Calculated properties

According to r2SCAN+rVV10, tetragonal In$_2$SbTe (P4/mmm) has a colour CIELAB (L*) of 83, a colour CIELAB (a*) of -3, a colour CIELAB (b*) of -1 and a colour CIELAB (C*) of 3.
At the r2SCAN with HSE06 band edges level, an As antisite on the P site in tetragonal ordered AlAs$_{0.5}$P$_{0.5}$ (P$\bar{4}$m2) (defect formation energy minimized over growth conditions) shows a formation energy with Fermi level in mid gap of 0.01 eV.
According to r2SCAN+rVV10, monoclinic Ni$_3$Sn$_4$ (C2/m) has an elastic constant C33 of 195 GPa, an elastic constant C44 of 71.5 GPa and an elastic constant C66 of 53.0 GPa.
According to r2SCAN meta-GGA, Sc2IrO6 (P42/mnm) has a rms displacement along one axis at 298 K (Sc) of 0.070 Å, a rms displacement along one axis at 298 K (Ir) of 0.051 Å and a rms displacement along one axis at 298 K (O) of 0.078 Å.
According to HSE06 hybrid DFT, triclinic ordered Ba$_2$Zn$_{0.75}$Hg$_{0.25}$O$_3$ (P1) has a volume of 18.0 Å³ per atom.
At the r2SCAN meta-GGA level, Ca3IrAl3Ge2 (P-62m) shows a reflectance (450 nm) of 47 %, a reflectance (550 nm) of 49 %, a reflectance (633 nm) of 46 % and a reflectance (650 nm) of 46 %.
At the MACE-MPA-0 (machine-learned potential) level, a neutral native Se interstitial in monoclinic KCr$_5$Se$_8$ (C2/m) (28 atoms per supercell, pure elements as reference) shows a formation energy of 1.46 eV.
According to MS2, cubic Cu$_3$AsS$_4$ (P$\bar{4}$3m) has a density of states within about 0.2 eV of the Fermi level of 0.263 states/eV per atom.
At the r2SCAN meta-GGA level, orthorhombic BaCoN (Pnma) shows a nearest neighbours (Co–N) of 1.76 Å and a nearest neighbours (Ba–N) of 2.78 Å.
At the r2SCAN meta-GGA level, orthorhombic LaGaOS$_2$ (Pbcm) (600 K) shows a cubic forces at classical thermal displacements percent of harmonic of 23, a four phonon percent of heat carrying phonons scattering of 13 and a tunnelling percent of conductivity of 21.
According to r2SCAN+rVV10, triclinic C$_{24}$H$_{20}$Cl$_2$N$_4$ (P$\bar{1}$) has a mean electron effective mass of 2.40 electron masses.
According to DFT (PBEsol), tetragonal AgTl$_4$AlSe$_8$ (P$\bar{4}$2m) (keeping the AgIn$_4$AlSe$_8$ lattice) has a lowest optical phonon at the zone centre (negative if imaginary) of 24.39 cm⁻¹.
At the r2SCAN meta-GGA level, orthorhombic CsEr$_2$Cu$_3$Se$_5$ (Cmcm) shows a volume of 23.4 Å³ per atom. Experimentally, it has a volume of 23.57 Å³/atom (diffraction).
At the HSE12s level, orthorhombic La$_2$Pt$_5$Zn$_5$ (Pmmm) shows a density of states within about 0.4 eV of the Fermi level of 0.380 states/eV per atom.
According to r2SCAN meta-GGA, monoclinic La$_2$AuSi$_2$ (C2/m) has a formation energy of -0.86 eV per atom.
According to HSE06 hybrid DFT, rhombohedral CeY$_3$Pa$_4$C$_8$ (R$\bar{3}$m) has a computed band gap of 0.00 eV.